First-principles data

r²SCAN run on Nb2ReRu (space group Fm-3m) finished: volume = 16.0 Å³/atom
r2SCAN+D4 run on YCuS2 (space group Pnma) finished: formation energy from the elements = -1.61 eV/atom
anisotropic Eliashberg theory in PBEsol run on NaAgIn4Pb (space group P4/mmm) finished: T_c (aniso. Eliashberg) = 3.3 K
a fit to the RPA's screening (on r2SCAN's bands) run on NO2 (nitrogen dioxide) (space group R3m) finished: range-separation parameter = 1.21 Å⁻¹
WC run on BeZnS2 (space group P3m1), +1% [0001] uniaxial strain finished: conduction-band effective mass = 0.47 m_e
r²SCAN run on BaSnN2 (space group P63/mmc) finished: formation energy from the elements = -0.25 eV/atom
r2SCAN+rVV10 run on Fr2AgTaSe4 (space group C2) finished: formation energy from the elements = -1.09 eV/atom
PET-MAD-S 1.6 (machine-learned potential) run on MgZnO2 (space group P-6m2), (0001) in-plane biaxial strain of +2% finished: lattice thermal conductivity (κ_xx + κ_yy + κ_zz)/3 at 300 K = 27.43 W/mK, lattice thermal conductivity κ_⊥ (normal to c) at 300 K = 21.66 W/mK, lattice thermal conductivity κ_L along c at 300 K = 38.98 W/mK, mean phonon thermal conductivity κ_ph at 300 K, excluding phonon-isotope scattering = 28.33 W/mK
r²SCAN run on Li2O (lithia) (space group P-62m) finished: total magnetic moment per atom = 0.00 μ_B/atom
r2SCAN+rVV10 run on SrIF (strontium fluoroiodide) (space group P4/nmm) finished: formation energy from the elements = -3.17 eV/atom
GGA-PBE run on GaB2N2P (space group I-4m2), (001) in-plane biaxial strain of +3.6% finished: conduction-band effective mass = 0.43 m_e
r2SCAN+rVV10 run on CsInPo2 (space group I4/mcm) finished: bulk modulus = 18 GPa
HSE run on Cs2KSb (space group F-43m) finished: calculated minimum direct energy gap = 1.81 eV
a learned potential, harmonic, on a structure that the potential relaxed and DFT didn't run on Li2WO5H2 (space group P1) finished: minimum optical mode frequency at Γ from a machine-learning force field (MLFF, imaginary modes negative) = 92 cm⁻¹, highest Γ-point phonon frequency without LO-TO splitting (machine-learning potential) = 3786 cm⁻¹, lowest vibrational wavenumber among modes that double the unit cell (machine-learned force field, negative when imaginary) = 25 cm⁻¹, wavenumber of the largest imaginary mode from a machine-learned force field (written as negative, 0 if absent) = 0 cm⁻¹, MLIP maximum phonon frequency = 3794 cm⁻¹, average vibrational frequency calculated with a machine-learned force field = 654 cm⁻¹
r2SCAN+rVV10 run on Cu5Se2S10 (space group P2/m) finished: formation energy from the elements = -0.14 eV/atom
HSE run on Na3VO3Se (space group R3c) finished: calculated VBM–CBM gap = 4.08 eV
r2SCAN+rVV10 run on ScC2O3 (space group C2/m) finished: formation energy from the elements = -1.84 eV/atom
r²SCAN run on NiAs-type scandium monotelluride, +2.4% [0001] uniaxial strain finished: lowest ω_opt(Γ) (< 0 if imaginary) = 117.1 cm⁻¹
r²SCAN run on olivine cadmium orthogermanate finished: volume = 13.8 Å³/atom [experiment: volume = 13.54 Å³/atom (diffraction)]
r2SCAN+U run on RbFeF4 (rubidium tetrafluoroferrate(III)) (space group P-62m) finished: density ρ = 3.69 g/cm3, E_compound − E_competing phases = 15 meV atom⁻¹
r2SCAN (Freysoldt) run on threefold vacancy beside Al in polar HfO2 at Δμ(O) = −2 eV finished: structural relaxation energy associated with the first electron = 1.08 eV, E_opt of the first trapped electron = 2.58 eV, binding energy = 1.17 eV
r²SCAN run on LiCdScF6 (space group P-31c) finished: volume = 12.2 Å³/atom
r²SCAN run on Cs3NaSn4 (space group Cmcm) finished: density ρ = 3.89 g/cm3, atomization energy per atom = 2.40 eV/atom
GGA-PBE run on Y2CI (space group P63/mmc) finished: majority-minus-minority spin polarisation of the current = 0.0 %